Computed values

## Ag-Au compound AgAu (P4/mmm, #123)
PBEsol results
average linear CTE at 300 K: 14.92 ×10⁻⁶ K⁻¹
Grüneisen parameter at 300 K: 2.705
Cp at 300 K: 50.86 J/(mol K)
S_298.15: 87.72 J/(mol K)
measured: Au0.5Ag0.5 (alloy, Fm-3m): linear thermal expansion coefficient = 16.4 10⁻⁶/K (273 to 373 K, weighing in water at several temperatures)

## Y-Sc-Ni-Bi compound Y3ScNi4Bi4 (P-43m, #215)
PET-OMAD-S (machine-learned potential) results
average linear CTE at 300 K: 11.55 ×10⁻⁶ K⁻¹
Grüneisen parameter at 300 K: 1.614
Cp at 300 K: 292.0 J/(mol K)
S_298.15: 444.5 J/(mol K)

## B1 calcium telluride (CaTe)
PET-OMAD-S (machine-learned potential) results
average linear CTE at 300 K: 13.86 ×10⁻⁶ K⁻¹
Grüneisen parameter at 300 K: 1.321
Cp at 300 K: 49.02 J/(mol K)
S_298.15: 80.82 J/(mol K)
measured: standard entropy = 80.8 J/(mol K) (B1, 298.15 K)

## 3R-copper aluminum oxide (CuAlO2)
PET-OMAD-S (machine-learned potential) results
average linear CTE at 300 K: 6.534 ×10⁻⁶ K⁻¹
Grüneisen parameter at 300 K: 1.126
Cp at 300 K: 71.92 J/(mol K)
S_298.15: 67.88 J/(mol K)
measured: linear thermal expansion coefficient = 11 10⁻⁶/K (delafossite, along a), standard entropy = 16 cal/(mol K) (298 K)

## ordered FeSe0.5S1.5 (Pm, #6)
PBEsol results
average linear CTE at 300 K: 7.662 ×10⁻⁶ K⁻¹
Grüneisen parameter at 300 K: 1.476
Cp at 300 K: 63.15 J/(mol K)
S_298.15: 57.36 J/(mol K)

## CsCl-type cobalt aluminide (CoAl)
PET-OMAD-S (machine-learned potential) results
average linear CTE at 300 K: 9.574 ×10⁻⁶ K⁻¹
Grüneisen parameter at 300 K: 1.633
Cp at 300 K: 43.46 J/(mol K)
S_298.15: 41.64 J/(mol K)
measured: standard entropy = 54.4 J/(mol K) (cubic, 298 K)

## ZrIn3N4 (Pm-3m)
PET-OMAD-S (machine-learned potential) results
average linear CTE at 300 K: 15.87 ×10⁻⁶ K⁻¹
Grüneisen parameter at 300 K: 2.929
Cp at 300 K: 178.48 J/(mol K)
S_298.15: 195.04 J/(mol K)

## tantalum vanadium boride (TaV2B6) (R-3m, #166)
PBEsol results
average linear CTE at 300 K: 5.720 ×10⁻⁶ K⁻¹
Grüneisen parameter at 300 K: 1.609
Cp at 300 K: 143.46 J/(mol K)
S_298.15: 111.78 J/(mol K)

## Sc-Ni compound ScNi (Pm-3m, #221), at a pressure of 12 GPa
PBEsol results
average linear CTE at 300 K: 7.695 ×10⁻⁶ K⁻¹
Grüneisen parameter at 300 K: 1.360
Cp at 300 K: 47.78 J/(mol K)
S_298.15: 63.18 J/(mol K)

## ordered CuAl0.5In0.5Te2 (I-4, #82)
PET-OMAD-S (machine-learned potential) results
average linear CTE at 300 K: 8.156 ×10⁻⁶ K⁻¹
Grüneisen parameter at 300 K: 0.906
Cp at 300 K: 95.96 J/(mol K)
S_298.15: 163.88 J/(mol K)

## ordered Sr0.5Ca0.5S (P4/mmm, #123)
LDA results
average linear CTE at 300 K: 12.85 ×10⁻⁶ K⁻¹
Grüneisen parameter at 300 K: 1.481
Cp at 300 K: 47.36 J/(mol K)
S_298.15: 61.20 J/(mol K)

## rock-salt rubidium bromide (RbBr)
PET-OMAD-S (machine-learned potential) results
average linear CTE at 300 K: 43.28 ×10⁻⁶ K⁻¹
Grüneisen parameter at 300 K: 1.661
Cp at 300 K: 52.60 J/(mol K)
S_298.15: 108.82 J/(mol K)
measured: linear thermal expansion coefficient = 38 10⁻⁶/K (NaCl type), Grüneisen parameter = 1.45 (rock-salt, single crystal, 270 K, from measured expansion, with interpolated compressibility), heat capacity = 12.7 cal/(mol K) (298 K), standard entropy = 110 J/(mol K) (298 K)

## cubic scandium nitride (ScN), at a pressure of 3 GPa
PET-OMAD-S (machine-learned potential) results
average linear CTE at 300 K: 7.930 ×10⁻⁶ K⁻¹
Grüneisen parameter at 300 K: 1.732
Cp at 300 K: 37.40 J/(mol K)
S_298.15: 28.72 J/(mol K)
measured: ScN (Fm-3m) at ambient pressure: linear thermal expansion coefficient = 8.1 10⁻⁶/K (Debye-Scherrer X-ray diffraction), heat capacity = 37 J/(mol K), standard entropy = 29.7 J/(mol K) (298.15 K)

## rock-salt CaSe (Fm-3m)
PBEsol results
average linear CTE at 300 K: 14.70 ×10⁻⁶ K⁻¹
Grüneisen parameter at 300 K: 1.474
Cp at 300 K: 48.48 J/(mol K)
S_298.15: 69.60 J/(mol K)
measured: heat capacity = 11.5 cal/(mol K) (298.15 K), standard entropy = 67 J/(mol K) (B1, 298.15 K)

## hcp Li (P63/mmc)
PBEsol results
average linear CTE at 300 K: 36.79 ×10⁻⁶ K⁻¹
Grüneisen parameter at 300 K: 0.803
Cp at 300 K: 23.51 J/(mol K)
S_298.15: 26.87 J/(mol K)
measured: Li (Im-3m): linear thermal expansion coefficient = 46 10⁻⁶/K (298 K), Grüneisen parameter = 0.9 (298 K), heat capacity = 24.7 J/(mol K), standard entropy = 29 J/(mol K) (298 K)

## ordered Sc0.75In0.25N (I4/mmm, #139)
PBEsol results
average linear CTE at 300 K: 8.676 ×10⁻⁶ K⁻¹
linear thermal expansion coefficient perpendicular to the c axis at 300 K: 8.629 ×10⁻⁶ K⁻¹
linear expansion coefficient α∥c at 300 K: 8.768 ×10⁻⁶ K⁻¹
Cp at 300 K: 39.74 J/(mol K)
S_298.15: 35.82 J/(mol K)